First-principles data

Compound & Symmetry & Case & Theory & Remark & Result & expt. \\
\hline
MnP-type NiSi & - & biaxial ε$_∥$ = +1%, (100) plane & PBEsol+DMFT & - & electronic specific-heat coefficient γ 1.232 mJ/(mol K²) & unstrained NiSi (Pnma): Sommerfeld coefficient 1.73 mJ/(mol K²) \\
Cd4Be3Si3O12Se & P-43n & - & r2SCAN & - & vibrational entropy at 50 K 39 J/(mol K); vibrational entropy at 100 K 122 J/(mol K); vibrational entropy at 200 K 281 J/(mol K); vibrational entropy at 298 K 416 J/(mol K); vibrational entropy at 600 K 729 J/(mol K); vibrational entropy at 1000 K 998 J/(mol K) & - \\
BaZn$_2$Si$_2$ & No. 139 & - & r2SCAN & - & electronic specific heat C$_{el}$ 0.5 J/(mol K) & - \\
Ca3NiIn3Si2 & P-62m & - & r2SCAN & - & E_above_hull 135 meV atom⁻¹; E$_{coh}$ 3.53 eV atom⁻¹; DOS at E$_F$ 0.27 per eV per atom; unrenormalized Sommerfeld coefficient γ$_0$ 5.76 mJ/(mol K²); D$_{calc}$ 4.87 g/cc & - \\
Ta & Pm-3n & - & PBEsol & - & lowest ω$_{opt}$(Γ) (< 0 if imaginary) 32.57 cm-1; mean linear thermal expansivity at 300 K 5.405 ppm/K; Grüneisen coefficient at a temperature of 300 K 1.465; heat capacity at 300 K under constant pressure 25.13 J/(mol K); 298.15 K entropy 41.81 J/(mol K) & Ta (Im-3m): heat capacity 25.3 J/(mol K) (273 to 373 K, mean over range); Ta (bcc, Im-3m): Grüneisen parameter 1.75, standard entropy 41.51 J/(mol K) (298 K); Ta (phase not stated): linear thermal expansion coefficient 6.5 10⁻⁶/K (298 K, along fiber axis) \\
CsCl-type LiHg & No. 221 & - & r2SCAN & - & E_above_hull 0.0 meV atom⁻¹; E$_{coh}$ 1.40 eV atom⁻¹; DOS at E$_F$ 0.29 per eV per atom; unrenormalized Sommerfeld coefficient γ$_0$ 1.38 mJ/(mol K²); D$_{calc}$ 9.61 g/cc; formation energy with SOC -0.416 eV atom⁻¹ & formation enthalpy -20.8 kcal/mol \\
Fe$_{0.758}$Si$_{0.13}$B$_{0.09}$Nb$_{0.02}$Ag$_{0.002}$ glass & - & - & r2SCAN & a learned potential made the glass & vibrational contribution to the entropy at 300 K 3.22 k_B per atom; ZPE 44.1 meV atom⁻¹ & - \\
(100)-oriented Ir$_2$Co surface & No. 12 & t$_{film}$ = 9.3 Å & PBEsol+DMFT & - & electronic specific-heat coefficient γ 23.604 mJ/(mol K²) & - \\
Pd7Cu2 & C2/m & - & PBEsol+DMFT & - & electronic specific-heat coefficient γ 31.734 mJ/(mol K²) & - \\
MgTi4N5 & I4/m & - & r²SCAN, quasi-harmonic to first order, at constant pressure, with the electrons' part, if any & - & r2SCAN-calculated heat capacity Cp at 300 K 186 J/(mol K) & - \\
MnAl$_5$ & No. 189 & - & PBEsol+DMFT & - & electronic specific-heat coefficient γ 5.508 mJ/(mol K²) & - \\
Ca$_2$CoSi & No. 160 & - & r²SCAN+rVV10 & - & E_above_hull 159 meV atom⁻¹; E$_{coh}$ 3.82 eV atom⁻¹; DOS at E$_F$ 0.80 per eV per atom; unrenormalized Sommerfeld coefficient γ$_0$ 7.52 mJ/(mol K²); D$_{calc}$ 2.71 g/cc & - \\